Heusler YAu2In (Fm-3m)
functional: PET-OMat-S (machine-learned potential)
V/N: 21 Å³ per atom
lab value: volume 20.47 Å³/atom (diffraction)

Ni6InSb (Pmm2, no. 25)
functional: DFT-r2SCAN
real permittivity ε′ at 633 nm: -6.5
Im(ε) at 633 nm: 16

BaCaZnSb2 (Cmc21)
functional: r2SCAN with spin–orbit coupling
remark: The undoped crystal's own electrons and holes change the coefficient by 10 μV/K or more up to 10¹⁸ per cm³ at 300 K, up to 10¹⁹ at 600 K and up to 10¹⁹ at 900 K, and the second set's often at heavier doping and lower temperature too. Those values, of which some even have their sign reversed, hang on the gap, and on giving electrons and holes the same relaxation time. r2SCAN usually makes a gap too narrow. HSE06 gives these bands a gap of 0.36 eV
undoped electrical conductivity over relaxation time along the a axis at 300 K: 0.029 ×10¹⁸ per Ω m s
undoped electrical conductivity over relaxation time along the a axis at 600 K: 0.66 ×10¹⁸ per Ω m s
undoped electrical conductivity over relaxation time along the a axis at 900 K: 2.4 ×10¹⁸ per Ω m s
intrinsic b-axis conductivity normalised by the relaxation time τ at 300 K: 0.0079 ×10¹⁸ per Ω m s
intrinsic b-axis conductivity normalised by the relaxation time τ at 600 K: 0.17 ×10¹⁸ per Ω m s
intrinsic b-axis conductivity normalised by the relaxation time τ at 900 K: 0.62 ×10¹⁸ per Ω m s

TaVO4 (P2/c, no. 13)
functional: r2SCAN+U and HSE06
highest polar LO phonon frequency: 851 1/cm

cubic ScAs(100) on a cubic BaO(100) substrate, fit 2
functional: r2SCAN+rVV10
closest atomic contact across the interface: 1.90 Å
dipole potential step across the interface: 2.11 eV

Ba(OH)I (Pnma, no. 62), holes
functional: HSE06 with spin–orbit coupling
thermoelectric power (TEP) at 900 K with doping of 1e+18 per cubic centimetre: 771 uV/K
thermoelectric power (TEP) at 900 K with doping of 1e+19 per cubic centimetre: 573 uV/K
thermoelectric power (TEP) at 900 K with doping of 1e+20 per cubic centimetre: 377 uV/K
thermoelectric power (TEP) at 900 K with doping of 1e+21 per cubic centimetre: 193 uV/K

PtGeSe (Pca21, no. 29), iodine-for-selenium substitution
functional: DD-RSH-CAM
remark: further charges may be stable
donor level (1+/0) above Ev: 0.65 eV
donor level (1+/0) below Ec: 0.00 eV

Tb2O3 (Ia-3)
functional: DFT-r2SCAN
maximum phonon frequency: 601 1/cm
maximum ωLO(Γ): 601 1/cm
mean phonon frequency: 302 1/cm
Debye temperature θD from the average phonon frequency: 580 K
widest phononic band gap: 44 1/cm
vibrational zero-point energy: 56.2 meV atom⁻¹

C8H12MgN2O8 (P21/c), (010) surface, ending in O (out of CO) over O, half a plane of H, C (out of CO), 2 C, 2 H, CH3ON, MgO2, CH3ON, 2 H, 2 C, CO, O, 2 H, O, CO and 2 C, from the bulk band edges
functional: DFT-HSE06
surface electron affinity: 3.3 eV

chalcopyrite MgSnP2, +3.6% uniaxial deformation along [110], cell otherwise fixed
functional: DFT-r2SCAN
remark: without LO-TO splitting
highest phonon wavenumber at q = 0 (without LO–TO splitting): 345 1/cm

Ba3Al5 (P63/mmc, no. 194)
functional: DFT-r2SCAN
plasma frequency ωp: 2.5 eV
Fermi velocity vF (rms): 0.36 ×10⁶ m/s
electron–phonon coupling-weighted log-average phonon energy ħω_log: 9.7 meV
Allen–Dynes root-mean-square phonon frequency ω2: 14 meV
product λ⟨ω²⟩ of electron-phonon coupling strength and mean-square phonon energy: 200 meV²
energy below which phonons contribute 50% of the EPC constant λ: 8.8 meV

hexagonal WSe2(0001)/rhombohedral Bi2Te3(0001) heterojunction
functional: r2SCAN+rVV10 with HSE06 band edges
conduction band offset Ec(WSe2) − Ec(Bi2Te3): 1.39 eV

Sc2SnN (R-3m)
functional: DFT-r2SCAN
unscreened plasma energy of the conduction electrons: 3.97 eV
lowest principal unscreened plasma frequency: 2.12 eV
lowest plasmon energy: 13.84 eV
quasi-static Q_LSPR (−ε1/ε2) at 633 nm: 0.20
solar absorptance αs (opaque): 45 %

Fm-3m Ir(111) on Aea2 Si2CN4(100)
functional: r2SCAN+rVV10
remark: this method failed a lab check: work of separation
ideal work of separation (W_sep): 2.04 J/m^2

Hf3Zr3CoAs2 (P-62m)
functional: DFT-r2SCAN
bulk modulus B: 139 GPa

HfAsSb (P4/nmm, no. 129)
functional: DFT-r2SCAN
minimum optical phonon frequency ω_min at the Γ point (imaginary modes negative): 50.39 1/cm

CaNi2P4 (I4/mmm, no. 139)
functional: DFT-r2SCAN
shear modulus G: 49.2 GPa
elastic modulus (E): 129 GPa
Poisson ratio: 0.31
D_calc: 4.09 g/cm³
incompressibility K: 115 GPa
universal anisotropy: 0.35

Ba7Al10 (R-3m, no. 166)
functional: DFT-r2SCAN
magnetization M: 0.0 μ_B/atom

Dy(IO3)3 (P21/c, no. 14), fluorine-for-oxygen substitution, atomic position 4e: 0.37, 0.66, 0.05
functional: DD-RSH-CAM
remark: 4f levels left out
donor level (1+/0) above Ev: 3.34 eV
donor level (1+/0) below Ec: 2.98 eV
acceptor level (0/1-) above Ev: 3.98 eV
acceptor level (0/1-) below Ec: 2.34 eV

ScMnGe (P-62m, no. 189)
functional: DFT-r2SCAN
magnetization M: 0.0 μ_B/atom

CClF3 (Cmc21, no. 36)
functional: r2SCAN+rVV10
bulk modulus B: 9 GPa

Ni2Co3Ru5 (Amm2, no. 38), Amm2 site ordering, fraction of unlike pairs = 30%
functional: DFT-PBEsol
V/N: 12 Å³ per atom

CsRbSbF5 (Cmcm, no. 63)
functional: r2SCAN with spin–orbit coupling
r2SCAN band gap with spin-orbit coupling: 5.32 eV

Rb3PS4 (Pnma)
functional: r2SCAN+rVV10
one-dimensional r.m.s. amplitude of vibration of rubidium atoms at 298 K: 0.173 Å
one-dimensional r.m.s. amplitude of vibration of phosphorus atoms at 298 K: 0.124 Å
one-dimensional r.m.s. amplitude of vibration of sulfur atoms at 298 K: 0.151 Å